{"compound": "selenium monochloride", "space_group": "No. 54", "method": "r²SCAN+D4", "mean atomic volume [Å³/atom]": 29.1, "expt.": "Se2Cl2 (P21/c): volume = 29.72 Å³/atom (diffraction)"}
{"compound": "LiSbSiO5", "space_group": "No. 9", "method": "r²SCAN, an upper bound", "polar well depth [meV atom⁻¹]": 0.6, "polarization switching barrier [meV atom⁻¹]": 0.6}
{"compound": "ScInN2", "space_group": "No. 156", "method": "rev-vdW-DF2", "Hill shear modulus [GPa]": 46.55, "VRH Young's modulus [GPa]": 125.0, "elastic stiffness c11 [GPa]": 213.8, "elastic stiffness c12 [GPa]": 115.4, "elastic stiffness c13 [GPa]": 97.84}
{"compound": "wurtzite zinc(II) oxide", "method": "PBEsol", "frequency of the lowest Γ-point optical mode (negative values denote imaginary frequencies) [1/cm]": 87.47, "average lattice thermal conductivity at room temperature [W/mK]": 46.59, "in-plane (⊥ c) lattice thermal conductivity at room temperature [W/mK]": 44.54, "phonon thermal conductivity along the c-axis at room temperature [W/mK]": 50.71, "Tr(κ_L)/3 at room temperature with zero isotopic mass variance [W/mK]": 51.83, "expt.": "thermal conductivity = 60 W/(m K) (wurtzite, 300 K), thermal conductivity = 60 W/(m K) (wurtzite, in the basal plane), thermal conductivity = 54 W/(m K) (single crystal, along c, 300 K)"}
{"compound": "GaBP2", "space_group": "No. 156", "method": "PBE0", "calculated band-gap energy [eV]": 1.73}
{"compound": "KFeBr4", "space_group": "No. 82", "method": "r²SCAN+U", "net magnetization [μB/atom]": 0.00}
{"compound": "La2CoGaO6", "space_group": "No. 148", "method": "r²SCAN", "mean atomic volume [Å³/atom]": 11.3}
{"compound": "carbon", "system": "freestanding sheet, 2L, θ = 0°, C-over-hollow registry", "method": "rev-vdW-DF2", "interlayer binding energy of the bilayer [J m⁻²]": 0.357}
{"compound": "BeZn2S2Se", "space_group": "No. 156", "system": "-1.5% (0001) biaxial strain", "method": "PET-OMat-S (machine-learned potential)", "average lattice thermal conductivity at room temperature [W/mK]": 10.03, "in-plane (⊥ c) lattice thermal conductivity at room temperature [W/mK]": 11.15, "phonon thermal conductivity along the c-axis at room temperature [W/mK]": 7.796, "Tr(κ_L)/3 at room temperature with zero isotopic mass variance [W/mK]": 10.45}
{"compound": "La2Pd3Ge5", "space_group": "No. 72", "method": "r²SCAN", "ΔH_f [eV atom⁻¹]": -0.82}
{"compound": "ZrNbAs", "space_group": "No. 129", "method": "r²SCAN", "theoretical density [g/cm^3]": 7.80, "energy relative to competing phases [meV atom⁻¹]": 66, "E_coh per atom [eV atom⁻¹]": 5.92, "DOS at E_F [per eV per atom]": 0.55}
{"compound": "SrVO2N", "space_group": "No. 99", "method": "r²SCAN", "ΔH_f [eV atom⁻¹]": -2.38}
{"compound": "Ni4UO5", "space_group": "No. 87", "method": "r²SCAN+U", "theoretical density [g/cm^3]": 8.41, "energy relative to competing phases [meV atom⁻¹]": 460, "DOS at E_F [per eV per atom]": 0.45}
{"compound": "CsRu3RhAs4", "space_group": "No. 28", "method": "r²SCAN+rVV10", "calculated band-gap energy [eV]": 0.00}
{"compound": "ScIn3Al2N6", "space_group": "No. 8", "method": "PBEsol", "remark": "doubtful", "hole conductivity effective mass (directional harmonic mean) [m_e]": 0.475}
{"compound": "cubic perovskite NaMoO3", "method": "r²SCAN", "remark": "the magnetic order is undecided", "net magnetization [μB/atom]": 0.03}
{"compound": "Si: the Si(001) surface with 1 As, 1 P and 4 H added, structure e28d6a", "method": "r²SCAN", "energy referenced to the starting point [eV]": -4.52}
{"compound": "CsBa2Ta3O10", "space_group": "No. 123", "method": "r²SCAN", "modulus of rigidity [GPa]": 53.3, "Young's modulus (Y) [GPa]": 135}
{"compound": "cobalt diphosphide", "space_group": "No. 14", "method": "r²SCAN", "theoretical density [g/cm^3]": 5.17, "energy relative to competing phases [meV atom⁻¹]": -10, "E_coh per atom [eV atom⁻¹]": 4.35, "expt.": "density = 5.08 g/cm³ (monoclinic, 300 K)"}
{"compound": "YPdGa2", "space_group": "No. 63", "method": "PBEsol", "lowest principal resistivity ρ_min at room temperature (phonon scattering only) [μΩ·cm]": 22.93, "resistivity anisotropy ρ_max/ρ_min": 1.10, "phonon-limited electrical resistivity at 77 K from the Ziman formula [μΩ·cm]": 4.31, "phonon-limited temperature coefficient of resistivity α (300 K) [% per K]": 0.35, "electron momentum relaxation time at room temperature (Drude model) [fs]": 11.1, "ħω_p (PBEsol) [eV]": 4.26}
{"compound": "chalcopyrite BeSnAs2", "space_group": "I-42d", "system": "+0.5% uniaxial strain along [110]", "method": "PBE0@PBE", "calculated minimum direct band gap [eV]": 1.994}
{"compound": "Ti2SiC", "space_group": "No. 194", "method": "PBEsol", "lowest principal resistivity ρ_min at room temperature (phonon scattering only) [μΩ·cm]": 13.71, "resistivity anisotropy ρ_max/ρ_min": 1.09, "phonon-limited electrical resistivity at 77 K from the Ziman formula [μΩ·cm]": 1.30, "phonon-limited temperature coefficient of resistivity α (300 K) [% per K]": 0.425, "electron momentum relaxation time at room temperature (Drude model) [fs]": 16.0, "ħω_p (PBEsol) [eV]": 4.66}
{"compound": "LiFeP", "space_group": "P4/nmm", "system": "no spin", "method": "r²SCAN", "B_0 [GPa]": 84}
{"compound": "Ba2Co2O5", "space_group": "No. 4", "method": "r²SCAN+U", "net magnetization [μB/atom]": 0.00}
{"compound": "delta-Ni2Al3", "method": "LDA", "calculated band-gap energy [eV]": 0.00}
{"compound": "LiZnAl", "space_group": "No. 74", "method": "r²SCAN", "ΔH_f [eV atom⁻¹]": -0.15}
{"compound": "ScTaIr4Pt2", "space_group": "No. 123", "method": "PBE", "net magnetization [μB/atom]": 0.00}
{"compound": "fluorite-type cobalt disilicide", "space_group": "No. 225", "method": "PBE", "mean atomic volume [Å³/atom]": 12.9, "expt.": "volume = 12.87 Å³/atom (diffraction)"}
{"compound": "BiTh2N2", "space_group": "No. 139", "system": "element: Bi", "method": "PBEsol, harmonic", "DFT-PBEsol per-axis ⟨u²⟩^(1/2) of Bi at T = 298 K [Å]": 0.147}
{"compound": "cubic barium difluoride", "method": "B3LYP", "calculated minimum direct band gap [eV]": 9.210, "expt.": "smallest direct gap = 11.0 eV (fluorite, single crystal, Γ15-Γ1 interband transition, above exciton peak, reflection spectra)"}
{"compound": "TaRuRhAl", "space_group": "No. 99", "method": "PET-OMat-S (machine-learned potential)", "B_0 [GPa]": 210}
{"compound": "LiMg2AgIn2", "space_group": "No. 51", "method": "r²SCAN", "mean atomic volume [Å³/atom]": 20.0}